{"compound": "Ta₂Zr₂In₂AlGa", "space_group": "P4mm", "system": "3:3 superlattice", "method": "r2SCAN", "cell volume per atom [Å³/atom]": 19.0}
{"compound": "Cs₄CaH₄S", "space_group": "I4/m", "method": "an estimate of Ce³⁺'s light (r²SCAN+U ΔSCF and a learned potential's force constants)", "predicted Stokes shift ΔS of the Ce³⁺ activator [eV]": 0.44, "estimated spectral width of each of the two luminescence bands of trivalent cerium at room temperature [meV]": 313}
{"compound": "HfPd₅Sb", "space_group": "P4/mmm", "system": "121Sb Mössbauer spectrum", "method": "r2SCAN", "δIS (Sb, rel. to InSb) [mm/s]": 1.13, "antimony nuclear quadrupole coupling e²Qq [mm/s]": -0.89, "main component Vzz of the EFG tensor at Sb [×10²¹ V/m²]": 2.02, "quadrupole asymmetry parameter for antimony": 0.00}
{"compound": "Sc₄Ir₃Al", "space_group": "P4/mmm", "method": "r2SCAN", "distance between the nearest scandium and iridium atoms [Å]": 2.79, "distance between the nearest scandium and aluminum atoms [Å]": 2.84}
{"compound": "SrPt₂Al₉", "space_group": "I4₁/amd", "method": "r2SCAN", "unscreened Drude plasma frequency ħω_p [eV]": 3.49, "lowest unscreened intraband plasma energy over electric-field directions [eV]": 2.25, "lowest plasmon excitation energy [eV]": 15.94, "plasmonic figure of merit −ε′/ε″ at 633 nm": 0.32, "solar absorptance at zero transmittance [%]": 33, "daylight transmittance of a 10 nm film [%]": 16}
{"compound": "TiSiO₄ (titanium orthosilicate)", "space_group": "F4̄3m", "system": "O self-interstitial (Oᵢ)", "method": "r²SCAN with HSE06 band edges", "(+1/0) thermodynamic transition level above the valence band edge [eV]": 1.01, "(+1/0) thermodynamic transition level below the conduction band edge [eV]": 4.85, "(0/-1) thermodynamic transition level above the valence band edge [eV]": 3.36, "(0/-1) thermodynamic transition level below the conduction band edge [eV]": 2.49, "(-1/-2) thermodynamic transition level above the valence band edge [eV]": 4.00, "(-1/-2) thermodynamic transition level below the conduction band edge [eV]": 1.85}
{"compound": "C2/c CaAl4O7(100) on C2/m Al2O3(100)", "method": "r²SCAN+rVV10 with HSE06 band edges", "hole barrier from CaAl₄O₇ into Al₂O₃ [eV]": -0.0228, "electron barrier from Al₂O₃ into CaAl₄O₇ [eV]": -0.781}
{"compound": "SrLa₂MnO₆", "space_group": "Cmcm", "method": "HSE06", "site magnetic moment (max.) [μ_B]": 2.58, "saturation magnetisation μ_0M_s [T]": 0.00, "energy of the lowest non-ferromagnetic order relative to the ferromagnetic state [meV per magnetic atom]": -47}